ThAu2Ge2 [I4/mmm, no. 139] by r2SCAN → incompressibility 118 GPa
cubic barium silicide by r2SCAN → pressure derivative of the band gap -9.2 meV/GPa, calculated derivative of the band gap with respect to ln V 0.52 eV, calculated logarithmic volume derivative of the minimum direct bandgap 0.52 eV, bulk modulus 57.0 GPa; vs measured: BaSi2 (Pnma): bulk modulus 27.9 GPa
YGaTe2 [R-3m, no. 166] by r2SCAN+rVV10 → G 26 GPa, elastic modulus 63 GPa
HfMnIr2 [Pmmm] by r2SCAN → magnitude of ms(Mn) with SOC 3.98 Bohr magnetons
Rb2TbScTe4 [P2/m, no. 10], Ba(Rb), site 1e at 0.5 0.5 0, in the growth that favours it most by r2SCAN+rVV10 with HSE06 band edges → formation energy E_f of the defect with charge +1 for a Fermi level at the top of the valence band -0.95 eV, formation energy E_f of the defect with charge 0 for a Fermi level at the top of the valence band 0.71 eV
NaBaMnTaO6 [F-43m] by HSE06 → E (HSE06) 313 GPa, shear modulus calculated with the HSE06 hybrid functional 127 GPa, incompressibility 196 GPa
2H-WSe2 [P63/mmc], vacancy of W next to a vacancy of W by HSE06 (remark: v_W–v_W(-3) may not be converged) → (2-/3-) thermodynamic transition level above the valence band edge 1.37 eV, (2-/3-) thermodynamic transition level below the conduction band edge 0.08 eV
WAs [Cmcm] by r2SCAN → average volume per atom 15.9 Å³/atom
dimanganese trisulfate (Mn2(SO4)3) [P21/c, no. 14] by HSE06 → calculated lowest direct bandgap 2.79 eV
CsK2Ag3Sb2 [R-3m, no. 166] by r2SCAN with spin–orbit coupling → valence-band spin splitting Δv 0.00 meV, valence-band spin-splitting constant 0.00 eV Å, SOC-induced conduction-band spin splitting 0.00 meV, spin-splitting coefficient αCB 0.00 eV Å
Ba2Sn3O8 [C2/m, no. 12] by HSE06 → HSE06 bulk modulus 107 GPa, shear modulus calculated with the HSE06 hybrid functional 39 GPa, E (HSE06) 105 GPa
C8H10Br2CdN6O2 [P-1] by r2SCAN+rVV10 → formation energy relative to the convex hull 99 meV/atom, cohesive energy 4.65 eV atom⁻¹, crystal density 2.52 g cm⁻³
BaPbAu2As2 [P-3m1], +1.6% biaxial strain in the (11-20) plane by PET-OMAD-S (machine-learned potential) → total energy per atom referenced to zero strain 3.584 meV/atom, average of the two in-plane principal stresses (tension taken as positive) 1.424 GPa
TiPtCu [Cmcm, no. 63] by r2SCAN → PDOS(EF) of titanium 3d orbitals per eV per atom of Ti 1.23, PDOS(EF) of platinum 5d orbitals per eV per atom of Pt 0.20, PDOS(EF) of copper 3d orbitals per eV per atom of Cu 0.10
ZrTi2Rh [Immm, no. 71] by r2SCAN → net magnetization 0.00 μB/atom
Ni6PtSb [Fm-3m, no. 225] by r2SCAN → plasma frequency 3.83 eV, rms electron group velocity at EF 2.99 ×10⁵ m/s, product of resistivity and mean free path 11.5 ×10⁻¹⁶ Ω m², degree of spin polarization of the current 6 %
In2ZrI6 [R-3, no. 148] by r2SCAN+rVV10 shifted to the HSE06 gap → calculated absorption threshold measured from the band-gap energy 0.09 eV, energy at which direct absorption first reaches 10 per micrometre 2.10 eV, ideal solar cell efficiency for a 0.5 μm thick absorber with direct absorption only 20.5 %
Cd3Pt6CoNi2 [C2/m, no. 12] by PBEsol → crystal density 15.75 g cm⁻³, mean nearest-neighbour distance 2.719 Å, lattice constant a 7.907 Å, b-axis length 7.581 Å, c-axis length 6.234 Å, β angle of the conventional unit cell 108.1 degrees
Sr8Bi5As [I-4, no. 82] by PBEsol → G 15 GPa, elastic modulus 39 GPa
Ba2AgZn6Ga [C2/m, no. 12] by r2SCAN → plasma frequency 3.37 eV, rms electron group velocity at EF 4.65 ×10⁵ m/s, product of resistivity and mean free path 21.5 ×10⁻¹⁶ Ω m², plasma frequency along the direction where it is lowest 2.67 eV, highest plasma frequency ωp in any direction 3.92 eV, ρλ product along the best axis 16.4 ×10⁻¹⁶ Ω m²
PdSi3P2 [P1] by HSE06 with spin–orbit coupling → intrinsic conductivity per relaxation time σ/τ at room temperature along the least conductive axis 0.00048 ×10¹⁸ per Ω m s, intrinsic conductivity per relaxation time σ/τ at 600 K along the least conductive axis 0.047 ×10¹⁸ per Ω m s, intrinsic conductivity per relaxation time σ/τ at 900 K along the least conductive axis 0.32 ×10¹⁸ per Ω m s
BiGa2Al(BO3)4 [C2], at 300 K by r2SCAN → phonon frequency below which 50% of the heat is carried 75 cm⁻¹, phonon frequency below which 90% of the heat is carried 220 cm⁻¹
InF3(01-12) [R-3c]/WSe2(0001) [P63/mmc] interface by r2SCAN+rVV10 → work of separation per unit area 0.307 J/m², minimum atom–atom distance between film and substrate 2.99 Å, dipole potential step across the interface 0.228 eV
TlDySe2 [R-3m, no. 166], n-type conduction by r2SCAN with spin–orbit coupling → Seebeck coefficient S at T = 600 K and doping concentration 1e+18 cm⁻³ -747 uV/K, Seebeck coefficient S at T = 600 K and doping concentration 1e+19 cm⁻³ -549 uV/K, Seebeck coefficient S at T = 600 K and doping concentration 1e+20 cm⁻³ -353 uV/K, Seebeck coefficient S at T = 600 K and doping concentration 1e+21 cm⁻³ -169 uV/K